* Mn₂P (I4/mcm): PBEsol+DMFT γ 15.222 mJ/(mol K²) [experiment: Mn2P (P-62m): Sommerfeld coefficient 23.7 mJ/(mol K²) (by adiabatic calorimetry)]
* Cu₆PtNiIrCo (P1), superlattice with 2/2 periodicity: PBEsol+DMFT γ 44.82 mJ/(mol K²)
* Cu₃RhTiHf (P4mm), fixed HfTiRhAu₃ cell: PBEsol+DMFT γ 22.878 mJ/(mol K²)
* Nb₃Te₂ (I4/mmm), under uniaxial strain of -1.5% in the [110] direction: PBEsol+DMFT γ 5.880 mJ/(mol K²)
* AuNi₂Pt₃ (P4/mmm): PBEsol+DMFT γ 39.768 mJ/(mol K²)
* VCo3, (0001) film, about 14 Å thick: PBEsol+DMFT γ 21.808 mJ/(mol K²)
* NiVBaAs₂ (I-4m2): PBEsol+DMFT γ 42.605 mJ/(mol K²)
* Cu₃Ba₂S₅ (Cmmm), +3% (001) biaxial strain: PBEsol+DMFT γ 9.99 mJ/(mol K²)
* (0001) Ni₆Sc₂Si surface (P-3m1), 5.3 Å slab: PBEsol+DMFT γ 23.607 mJ/(mol K²)
* RuWO5 (Pmma): PBEsol+DMFT γ 6.363 mJ/(mol K²)
* Ti₆C₃S₂ (C2/m), +2% (100) biaxial strain: PBEsol+DMFT γ 13.40 mJ/(mol K²)
* Ru₂TaP₂ (P-3m1), fixed TaNi₂P₂ cell: PBEsol+DMFT γ 7.675 mJ/(mol K²)
* Mo2RuNiSi2 (P-4m2): PBEsol+DMFT γ 21.630 mJ/(mol K²)
* Re3FeCo4 (I4/mmm): PBEsol+DMFT γ 45.104 mJ/(mol K²)
* Nb2AuAl (I4/mmm): PBEsol+DMFT γ 7.968 mJ/(mol K²)
* V₂TiC₂ (C2/m): PBEsol+DMFT γ 5.010 mJ/(mol K²)